DFT results

r²SCAN predicts that TaIr in P4/mmm has a total magnetic moment per atom of 0.00 μB per atom. GGA-PBEsol predicts that fluorite-type LuH2 in Fm-3m (at 2 GPa) has an e-ph coupling constant of 0.267 and an electron mean free path λ (300 K) of 12.05 nm. PBE+D3(BJ) predicts that a sheet of HfSeTe (two layers, parallel, Te over Te) has a density of states N(E) averaged over approximately E_F ± 0.2 eV of 0.218 states/eV per atom and an interlayer binding energy of the bilayer of 0.440 J/m². r²SCAN predicts that TlAuSe in #63 has an optical permittivity ε_opt of 9.98. PET-OMat-S (machine-learned potential) predicts that B3 BeSe has an average volume per atom of 17.4 Å^3/atom. r²SCAN gives Sb3AsO6 in #2 a total magnetic moment per atom of 0.00 μB per atom. GGA-PBEsol predicts that Ruddlesden-Popper Sr2TiO4 in I4/mmm (-0.5% uniaxial strain along [001]) has a lattice parameter along the a axis of 3.881 Å, a cell length c of 12.46 Å, a calculated density of 5.081 g/cc, a mean nearest-neighbour distance of 2.095 Å, a shortest center-to-vertex distance in the Ti coordination polyhedron of 1.941 Å and a distance from titanium to the furthest atom in its first coordination sphere of 1.977 Å. When unstrained Sr2TiO4 (I4/mmm) is measured, the density is 4.7 g/cm³. When unstrained Sr2TiO4 (K2MgF4 type, I4/mmm) is measured, a = 3.884, c = 12.6 Å. GGA-PBE predicts that K2NiAs2 in Immm has a total magnetic moment per atom of 0.00 μB per atom. PBE+D3(BJ) gives a sheet of In2TeSe in Cm (1 layer) a formation energy of -0.29 eV/atom. r2SCAN with the coupling to phonons predicts that Ti2InN in #166 has a linear specific heat coefficient at the r2SCAN level of 9.57 mJ/(mol K²). GW (G0W0@PBE) predicts that LaScO3 in P-6m2 has a computed band gap of 2.97 eV. When LaScO3 (Pnma) is measured, the band gap is 6.0 eV (onset of optical conductivity). r2SCAN+rVV10 gives IrBrCl2 in #12 a calculated density of 6.08 g/cc, an E_hull (compound itself excluded from the hull) of 2 meV atom⁻¹ and an energy of cohesion of 3.56 eV/atom. PET-OMAD-S (machine-learned potential) gives HfTiC2 in #123 an average volume per atom of 11.2 Å^3/atom. PET-MAD-S 1.6+D3(BJ) (machine-learned potential) gives Al2SbP in P-4m2 an average volume per atom of 24.3 Å^3/atom. r²SCAN gives IrAl2Si in P63/mmc a total magnetic moment per atom of 0.00 μB per atom. PBEsol+DMFT at 600 K gives TlVI3 in P63/mmc (double counting: following, kelvin: 600) a magnetic-ion contribution to the states at the poorer edge of that gap of 70 %. HSE predicts that MgZnTiO4 in #74 has a formation energy of -2.64 eV/atom. r²SCAN predicts that BaRu2O5F2 in #5 has a maximum magnetic moment on an individual atom of 0.44 μ_B, a magnetization of 0.00 T and an energy by which FM order is favored over the best competing order of -6.2 meV per magnetic atom. r²SCAN gives LiCdBS3 in #144 an average volume per atom of 20.2 Å^3/atom. Boltzmann equation in PET-MAD, on a structure that the potential relaxed and DFT didn't predicts that BaReN3 in #160 (temperature: 300, grain: 50) has a Tr(κ_L)/3 at 300 K (BTE, ML interatomic potential) of 18.49 W/(m·K), a lattice thermal conductivity along the most conductive direction at 300 K from the Boltzmann transport equation with a machine-learned potential of 19.24 W/(m·K), a κ_L along the lowest-κ direction at 300 K (MLIP, BTE) of 16.98 W/(m·K), a highest-to-lowest directional ratio of lattice thermal conductivity κ_l at 300 K obtained by solving the BTE with a machine learning potential (MLP) of 1.13, an isotopically pure mean κ_L at 300 K (MLIP, BTE) of 18.62 W/(m·K) and a phonon ⟨Γ/ω⟩ at 300 K (MLIP, BTE) of 0.8 %. rSCAN predicts that zincblende AlP (2 GPa) has a computed band gap of 1.87 eV. Experimentally, AlP (zincblende, F-43m) at ambient pressure has a band gap of 2.45 eV (298 K, indirect). a learned potential, at 300 K with vibrations, on a structure that the potential relaxed and DFT didn't gives La4Bi3 in #220 a V(300 K) from an ML potential including phonons of 33.43 Å^3/atom. GGA-PBE predicts that zincblende ZnS in #216 (-0.75% [111] uniaxial strain) has a strain energy E_s of 0.412 meV atom⁻¹ and a σ_uniaxial (tensile > 0) of -0.832 GPa. r2SCAN+rVV10 predicts that LiHfPtTl in #216 has a formation energy of -0.59 eV/atom. GGA-PBEsol predicts that SrV2O6 in #12 (window: 120 400) has a wavenumber of the most intense Raman band in the 120–400 cm⁻¹ region of 144 cm^-1, a Raman efficiency of the most intense line between 120 and 400 cm⁻¹ of 955.9 10⁻⁹ per cm and steradian, a total Raman scattering efficiency in the 120–400 cm⁻¹ range (excluding LO modes) of 1866.0 10⁻⁹ per cm and steradian, an area fraction of the most intense Raman band in the 120–400 cm⁻¹ range among all bands above 50 cm⁻¹ (excluding longitudinal modes) of 32 % and a frequency of the highest optical mode at q = 0 neglecting LO–TO splitting of 993 cm^-1. HSE predicts that LiBO2 in #115 has a computed lowest direct bandgap of 8.41 eV, a calculated density of 2.96 g/cc and an E_hull (compound itself excluded from the hull) of 167 meV atom⁻¹. Experiment gives LiBO2 (P21/c) an optical gap of 7.56 eV (vacuum-UV transmission cutoff) and a density of 2.18 g/cm³. GGA-PBEsol predicts that RbKWO4 in #12 has a formation energy of -2.21 eV/atom. HSE gives NaZnP in #194 a computed band gap of 2.03 eV. r²SCAN gives AuReO4 in #88 a total magnetic moment per atom of 0.00 μB per atom. r²SCAN predicts that CsTaO3 in #51 has a total magnetic moment per atom of 0.00 μB per atom. GGA-PBEsol gives Th2MgTe in Fm-3m a total magnetic moment per atom of 0.00 μB per atom. GGA-PBE gives PtO in #131 a calculated density of 13.23 g/cc, an E_hull (compound itself excluded from the hull) of 155 meV atom⁻¹, an energy of cohesion of 4.57 eV/atom and a density of states at the Fermi level of 0.25 per eV per atom. In the lab, it shows a density of 14.1 g/cm³ (tetragonal, 298 K).